{"compound": "Cs2MoO2S2", "space_group": "P2_1/c", "method": "r2SCAN+rVV10", "incompressibility [GPa]": 18}
{"compound": "europium iron arsenide", "space_group": "I4/mmm", "method": "DFT (r2SCAN)", "incompressibility [GPa]": 62, "experimental value": "bulk modulus 39.3 GPa (tetragonal, powder, 300 K, high-pressure XRD)"}
{"compound": "LiCrVO4", "space_group": "Imma", "method": "r2SCAN+U", "incompressibility [GPa]": 132}
{"compound": "Ir2Cu3Al5", "space_group": "C2/m", "method": "MACE-MPA-0 (machine-learned potential)", "incompressibility [GPa]": 122}
{"compound": "V2Cu3Ga8", "space_group": "I-43d", "method": "DFT (r2SCAN)", "incompressibility [GPa]": 110}
{"compound": "InGa2BSb3P", "space_group": "Cm", "method": "PET-OMAD-S (machine-learned potential)", "incompressibility [GPa]": 56}
{"compound": "SrIrGa6", "space_group": "P4/mmm", "method": "DFT (r2SCAN)", "incompressibility [GPa]": 81}
{"compound": "La3Lu5Pd4", "space_group": "P4/mmm", "method": "DFT (r2SCAN)", "incompressibility [GPa]": 55}
{"compound": "Ta5Ge3", "space_group": "I4/mcm", "method": "DFT (PBEsol)", "incompressibility [GPa]": 212}
{"compound": "Ti3Ru2Ir3Si2O20", "space_group": "Cmmm", "method": "r2SCAN+U", "incompressibility [GPa]": 276}
{"compound": "Zr2FeCo", "space_group": "Fm-3m", "method": "DFT (r2SCAN)", "incompressibility [GPa]": 132}
{"compound": "NiZn2Al6", "space_group": "P-62m", "method": "MACE-MPA-0 (machine-learned potential)", "incompressibility [GPa]": 77}